Formula, Symmetry, Case, Theory, Remark, Result, experiment
PdAu₂Bi₂, No. 12, -, r2SCAN meta-GGA, -, 4d orbital population per Pd atom (occupied states) 9.4; DOS-weighted average of E − EF over occupied Pd 4d states -2.94 eV; 5d orbital population per Au atom (occupied states) 9.7; DOS-weighted average of E − EF over occupied Au 5d states -4.52 eV; 6s orbital population per Bi atom (occupied states) 1.9; DOS-weighted average of E − EF over occupied Bi 6s states -10.98 eV, -
Ta2CN2H2, R-3m, (0001) surface, r2SCAN+D4, -, surface energy γ 0.21 J/m^2, -
MgCdZn₂Te₄, No. 121, -, r2SCAN's bands fitted to HSE06's (with spin-orbit coupling), -, input bandgap (HSE06+SOC) 1.96 eV, -
Lu₂S₂Se, No. 71, -, PET-MAD-S 1.6 (machine-learned potential), -, G_VRH 34.56 GPa; Young's modulus E in the Hill approximation 85.39 GPa; ν (Hill average) 0.236; longitudinal acoustic velocity (polycrystalline average) 3.943 km/s; S-wave velocity of the polycrystalline material 2.319 km/s; Debye temperature (elastic) 260.0 K, -
SrCaZnSbP, Cmc21, -, r2SCAN+rVV10, -, rms displacement u_rms of Sr along [100] at T = 298 K 0.105 angstrom; rms vibrational amplitude of Sr in the b direction at 298 K 0.109 angstrom; r.m.s. amplitude of thermal vibration of Sr along the c-axis at T = 298 K 0.095 angstrom; rms displacement u_rms of Ca along [100] at T = 298 K 0.104 angstrom; rms vibrational amplitude of Ca in the b direction at 298 K 0.095 angstrom; r.m.s. amplitude of thermal vibration of Ca along the c-axis at T = 298 K 0.148 angstrom, -
Rb₅ZnGeBr₃, No. 11, -, r2SCAN meta-GGA, -, atomic volume 39.6 Å3/atom, -
ScMgPtGa, No. 216, -, r2SCAN meta-GGA, "metallic, and in good metals electrons carry most of the heat", ratio of bulk to shear moduli (K/G) 2.78; longitudinal wave velocity 4.41 km/s; transverse sound velocity 2.18 km/s; mean acoustic wave velocity 2.44 km/s; characteristic Debye temperature Θ 282 K; amorphous limit of the lattice thermal conductivity 0.73 W/m·K, -
beta-silver metavanadate, No. 8, -, HSE06 hybrid DFT, -, atomic volume 13.9 Å3/atom, AgVO3 (C2/c): volume 14.08 Å³/atom (diffraction)
Gd₂Co₅IrPt₄, No. 71, -, MACE-MPA-0 (machine-learned potential), -, G_VRH 64.99 GPa; Young's modulus E in the Hill approximation 172.8 GPa; max. Γ phonon freq. (computed cell) 235.7 1/cm; enthalpy of mixing ΔH_mix from the P6/mmm end members GdIr₃Pt₂ and GdCo₃Pt₂ -10.14 meV per atom; ν (Hill average) 0.330; longitudinal acoustic velocity (polycrystalline average) 4.371 km/s, -
Sn(100)/SrO-terminated SrTiO₃(001), -, -, r2SCAN+rVV10, this method failed a lab check: a work of adhesion's change between two substrates, ideal work of separation 0.60 J/m^2; Wad (capped at 2γ_metal) 0.60 J/m^2; θc 89 deg, -
FePd₂Al₃, No. 123, -, MACE-MPA-0 (machine-learned potential), -, stiffness matrix element C44 94.64 GPa; ν (Hill average) 0.314; longitudinal acoustic velocity (polycrystalline average) 6.036 km/s; S-wave velocity of the polycrystalline material 3.146 km/s; Debye temperature (elastic) 441.4 K, -
Ta₂VFeCo₂, No. 12, -, r2SCAN meta-GGA, -, atomic volume 12.9 Å3/atom, -